Computed values

[PBEsol] rhombohedral Bi2GeTe4 [R-3m]: density = 7.58 g/cm³ [experiment: density = 7.54 g/cm³ (hexagonal, experimental density)]
[PBEsol] cubic elemental lithium [Fm-3m]: volume = 20.2 Å³ per atom [experiment: volume = 21.35 Å³/atom (diffraction)]
[PBEsol] zinc-blende BP [F-43m]: volume = 11.5 Å³ per atom [experiment: volume = 11.77 Å³/atom (diffraction)]
[PBEsol] cubic lithium zinc phosphide [F-43m], uniaxial [001] strain of -1.5%, laterally clamped: mean distance to the nearest neighbour = 2.449 Å, shortest distance from Zn to its first shell of neighbours = 2.449 Å, longest distance from Zn to its first shell of neighbours = 2.449 Å
[r²SCAN] tetragonal BeIr2LuB [I4mm]: energy of formation = -0.80 eV per atom
[HSE06] trigonal InSc2Y3P6 [P3m1]: computed band gap = 0.00 eV
[r²SCAN] platinum, at a pressure of 6 GPa: electron-phonon coupling constant λ = 0.633, electrons' mean free path at 300 K = 5.662 nm [experiment: Pt (Fm-3m) at ambient pressure: electron–phonon coupling constant = 0.6 (empirical, from tunnelling, Tc and specific heat)]
[PBEsol] tetragonal LiGeBO4 [I-4]: computed band gap = 4.63 eV
[PBEsol] tetragonal ZnCd2Se3 [I-4m2]: bulk modulus = 56 GPa
[PBE] orthorhombic Ga2CoMg [Pnma]: net moment = 0.00 μB per atom
[vdW-DF3-opt2] tetragonal MgLiBN2 [I-4m2]: volume = 12.7 Å³ per atom
[PBE] In [I4/mmm], (001) surface, 6.9 Å film (remark: doubtful): density of states within about 0.2 eV of the Fermi level = 0.551 states/eV per atom